Simulation summary

r2SCAN meta-GGA run on magnesium tin nitride (MgSnN2) (space group #166) finished: calculated smallest valence-to-conduction band separation at the same k-point = 2.70 eV; vs measured: MgSnN2 (alloy, Fm-3m): band gap 2.3 eV
HSE06 hybrid DFT run on Ag2HgSnF8 (space group P2/m) finished: calculated smallest valence-to-conduction band separation at the same k-point = 2.65 eV, calculated band gap with SOC = 2.60 eV, calculated lowest direct energy gap with spin–orbit effects = 2.60 eV